Formula & Symmetry & System & Functional & Remark & Result & measured \\
\hline
(201) Al20Ga4Fe7 surface & Pm-3 & spin polarisation off & DFT-PBEsol & may be polar & surface energy 1.8 J m-2 & - \\
Rh2AuZn8 & C2/m & - & DFT-r2SCAN & - & Rh 4d electron count per atom (filled states) 8.9; mean energy of the filled rhodium 4d states measured from the Fermi level -2.39 eV; Au 5d electron count per atom (filled states) 9.8; mean energy of the filled gold 5d states measured from the Fermi level -5.44 eV; Zn 3d electron count per atom (filled states) 10; mean energy of the filled zinc 3d states measured from the Fermi level -7.62 eV & - \\
AgPuTiS4 & Imma & - & DFT-r2SCAN & - & site-resolved magnetic moment (Pu) 4.49 Bohr magnetons; site-resolved magnetic moment (Ti) 0.28 Bohr magnetons & - \\
amorphous Te0.4Ge0.33Se0.27 & - & - & r²SCAN+rVV10 & a learned potential made the glass & volumetric mass density 4.97 g/cm3 & - \\
BaIrO3 & Pm-3m & - & RPBE & - & heat of formation -1.3 eV per atom & - \\
ScYAsSe & R3m & - & DFT-r2SCAN & - & Bader volume averaged over Y sites 16.8 Å^3; Bader volume averaged over Sc sites 11.4 Å^3; Bader volume averaged over As sites 31.0 Å^3; Bader volume averaged over Se sites 31.6 Å^3 & - \\
Mg5ZnO6 & C2/m & (131) surface, ending in Mg5ZnO6 over Mg5ZnO6 & DFT-r2SCAN & - & surface energy 1.1 J m-2 & - \\
EuTiO3 & Pm-3m & - & DFT-r2SCAN & - & net magnetization 0.0 μ_B/atom & EuTiO3 (perovskite, slightly tetragonal at low temperature, I4/mcm): saturation moment per atom = 1.346 μB (powder, SQUID magnetometry) \\
Zn3Mg3La2Ge3 & P-62m & - & DFT-r2SCAN & - & La 5d electron count per atom (filled states) 2.5; mean energy of the filled lanthanum 5d states measured from the Fermi level -2.54 eV; La 4f electron count per atom (filled states) 0.2; mean energy of the filled lanthanum 4f states measured from the Fermi level -1.75 eV; Zn 3d electron count per atom (filled states) 10; mean energy of the filled zinc 3d states measured from the Fermi level -7.88 eV & - \\
AlIn2As3 & I-4m2 & In-on-Al antisite defect (InAl), under the most favorable growth conditions for the defect & r²SCAN+rVV10 with HSE06 band edges & - & charge-state 0 formation energy (E_F at the VB maximum) -0.03 eV & - \\
Sc2ZrCo & P4/mmm & - & DFT-r2SCAN & - & R(450 nm) 50 %; R(550 nm) 54 %; R(633 nm) 51 %; R(650 nm) 51 % & - \\
tetragonal MnPd(001) deposited on orthorhombic Sb2Se3(101), lattice match 2 & - & - & r²SCAN+rVV10 with HSE06 band edges & this method failed a lab check: a barrier's change between two metals on one substrate & barrier height Φ_Bn 0.511 eV; barrier height Φ_Bp 0.830 eV & - \\
TiNa2F6 & P321 & - & DFT-r2SCAN & - & energy above the ground-state hull 0.0 meV atom⁻¹; cohesive energy E_c 4.81 eV per atom; crystal density 2.80 g/cm3 & TiNa2F6 (hexagonal, P-3m1): density = 2.78 g/cm³ \\
Zr3N4 & Pnma & interstitial N (N_i), μ_i fixed by the host's decomposition phases & r²SCAN with HSE06 band edges & further charges may be stable & charge-state -3 formation energy (E_F at the VB maximum) 8.28 eV & - \\
CuTiSnS4 & Imma & - & DFT-r2SCAN & - & crystal density 4.35 g/cm3 & - \\
monoclinic Al2O3(100) with a full-Heusler Co2FeAl(100) overlayer & - & - & r²SCAN+rVV10 & - & shortest distance across the interface 2.10 angstrom; interface dipole barrier 1.10 eV & - \\